DFT results

formula & space group & method & result & experiment \\
\hline
PuCs$_{2}$O$_{2}$Cl$_{4}$ & C2/m, monoclinic & r2SCAN+U & energy above the convex hull 0.0 meV/atom; calculated density 4.21 g cm⁻³ & - \\
magnesium zinc nickel oxide (Mg$_{30}$ZnNiO$_{32}$) & P4/mmm, tetragonal & r2SCAN+U & energy above the convex hull 3 meV/atom; calculated density 3.81 g cm⁻³ & - \\
K2RhAgH6 & P-3m1 & r²SCAN & energy above the convex hull 14 meV/atom; crystal binding energy relative to isolated atoms 2.70 eV/atom; calculated density 3.26 g cm⁻³ & - \\
rubidium lithium vanadium iodide (Rb$_{2}$LiVI$_{6}$) & C2/m, monoclinic & r2SCAN+U+rVV10 & energy above the convex hull 36 meV/atom; calculated density 4.47 g cm⁻³; E$_{form}$ (SOC) -1.155 eV/atom & - \\
C6H14CuN2O5 & C2/c & r2SCAN+rVV10 & energy above the convex hull 103 meV/atom; crystal binding energy relative to isolated atoms 4.37 eV/atom; calculated density 1.87 g cm⁻³ & - \\
PtH$_{14}$C$_{10}$O$_{4}$ & P$\bar{1}$, triclinic & r2SCAN+rVV10 & energy above the convex hull 189 meV/atom; crystal binding energy relative to isolated atoms 4.71 eV/atom; calculated density 2.51 g cm⁻³; E$_{form}$ (SOC) -0.317 eV/atom & formation enthalpy -686.9 kJ/mol (298.15 K, solution reaction calorimetry) \\
Rb2TlYCl6 & P21/c & r2SCAN+rVV10 & energy above the convex hull 23 meV/atom; crystal binding energy relative to isolated atoms 3.90 eV/atom; calculated density 3.48 g cm⁻³; E$_{form}$ (SOC) -2.262 eV/atom & - \\
WCdSbO$_{6}$ & P4$_{2}$nm, tetragonal & r2SCAN+U & energy above the convex hull 96 meV/atom; calculated density 7.79 g cm⁻³ & - \\
C$_{8}$H$_{9}$NO$_{2}$S & P$\bar{1}$, triclinic & r2SCAN+rVV10 & energy above the convex hull 156 meV/atom; crystal binding energy relative to isolated atoms 4.85 eV/atom; calculated density 1.54 g cm⁻³ & - \\
K$_{2}$Ca$_{2}$C$_{3}$O$_{9}$ & R3, rhombohedral & r²SCAN & energy above the convex hull 7 meV/atom; crystal binding energy relative to isolated atoms 5.64 eV/atom; calculated density 2.67 g cm⁻³ & - \\
Cr$_{2}$Se$_{2}$BrCl & Pmm2, orthorhombic & r2SCAN+rVV10 & energy above the convex hull 17 meV/atom; crystal binding energy relative to isolated atoms 3.67 eV/atom; calculated density 4.64 g cm⁻³ & - \\
CrTa2O5N & P21 & r2SCAN+U & energy above the convex hull 47 meV/atom; calculated density 8.33 g cm⁻³; E$_{form}$ (SOC) -2.609 eV/atom & - \\